Computed values

BEEF-vdW predicts that ZrNbVMn (Pmma) (2:2 superlattice) has a formation energy of 0.03 eV per atom.
r²SCAN predicts that Rh$_3$AuGa$_2$ (P4/mmm) has a formation energy of -0.48 eV per atom.
r2SCANh gives Li$_{22}$Mg$_5$Mn$_4$N$_{18}$ (P1) a formation energy of -0.61 eV per atom.
r2SCAN+U gives Sr$_2$Cu$_3$O$_4$Cl$_2$ (I4/mmm) a formation energy of -1.81 eV per atom.
r²SCAN gives YGe$_3$O$_6$H$_3$ (R3m) a formation energy of -1.51 eV per atom.
r²SCAN predicts that CsLaP4O12 (P21) has a formation energy of -2.67 eV per atom.
LDA gives Ba$_3$Sr$_2$Ti$_5$O$_{15}$ (C2/m) a formation energy of -3.52 eV per atom.
r²SCAN gives PuGa6 (P4/nbm) a formation energy of -0.29 eV per atom. Experiment gives it a formation enthalpy of -238.1 kJ/mol, or -0.3525 eV/atom (solution calorimetry).
r²SCAN predicts that Na$_3$Np$_3$HfS$_8$ (R$\bar{3}$m) has a formation energy of -1.91 eV per atom.
MACE-MPA-0 (machine-learned potential) gives MgRhCuIn (Pmmm) a formation energy of -0.31 eV per atom.
GGA-PBEsol predicts that CaCuSn (P-62m) has a formation energy of -0.42 eV per atom.
r2SCAN+rVV10 predicts that Ag2Cu2Cl7 (C2/m) has a formation energy of -0.63 eV per atom.
r²SCAN predicts that BaAg$_4$Sn (F$\bar{4}$3m) has a formation energy of -0.20 eV per atom.
rev-vdW-DF2 gives SnTe (Cmc21) a formation energy of -0.28 eV per atom. Experimentally, SnTe (Fm-3m) has a formation enthalpy of -60.7 kJ/mol (298 K).
HSE predicts that ordered W$_{0.5}$Mo$_{0.5}$O$_3$ (R3m) has a formation energy of -1.98 eV per atom.
r2SCAN+rVV10 gives Cs$_3$PbBi$_2$ (Ibam) a formation energy of -0.44 eV per atom.
r²SCAN gives Y3Fe8Al (R3m) a formation energy of 0.00 eV per atom.
r²SCAN gives Ce$_2$C$_3$ (I$\bar{4}$3d) a formation energy of -0.37 eV per atom. As measured, Ce2C3 (I-43d) has a formation enthalpy of -176.6 kJ/mol (cubic, 298 K).
GGA-PBEsol predicts that Fe$_2$MnNi (Fm$\bar{3}$m) has a formation energy of 0.17 eV per atom.
r2SCAN+D4 predicts that Na$_2$Mg(CO$_3$)$_2$ (R$\bar{3}$) has a formation energy of -2.06 eV per atom.
r²SCAN gives Li$_2$RuCdH$_6$ (Cm) a formation energy of -0.27 eV per atom.
r²SCAN predicts that defect chalcopyrite HgGa$_2$S$_4$ has a formation energy of -0.68 eV per atom.
TM predicts that Al3PSb2 (Pmm2) (remark: doubtful: it includes the strain energy of another functional's geometry) has a formation energy of -0.15 eV per atom.
r2SCANh predicts that FeV$_2$O$_6$ (C2/c) has a formation energy of -2.34 eV per atom. Experimentally, FeV2O6 (phase not stated) has a formation enthalpy of -1899 kJ/mol, or -2.187 eV/atom (298 K).
LDA gives CaSrICl$_3$ (R3m) (remark: doubtful: it includes the strain energy of another functional's geometry) a formation energy of -2.45 eV per atom.
r²SCAN gives Ca$_4$Tm$_9$H$_4$O$_8$F$_{15}$ (P6$_3$mc) a formation energy of -3.78 eV per atom.
r2SCAN+D3 gives rock-salt LaP (Fm-3m) a formation energy of -1.83 eV per atom. Measurements on LaP (Fm-3m) find a formation enthalpy of -72.2 kcal/mol (NaCl type).
TPSS gives TiAu$_2$ (I4/mmm) (remark: doubtful: it includes the strain energy of another functional's geometry) a formation energy of -0.45 eV per atom.
r2SCAN+rVV10 predicts that Cu$_3$WSe$_5$ (P3) has a formation energy of -0.30 eV per atom.
r2SCAN+U gives Sr$_2$CuF$_6$ (I4/mmm) a formation energy of -3.40 eV per atom.
TM predicts that YSc$_2$GaN$_4$ (P1) (ordered P1 structure with 50% unlike-atom pairs) (remark: doubtful: it includes the strain energy of another functional's geometry) has a formation energy of -1.42 eV per atom.
GGA-PBEsol predicts that HfNbNi (Ima2) has a formation energy of -0.27 eV per atom.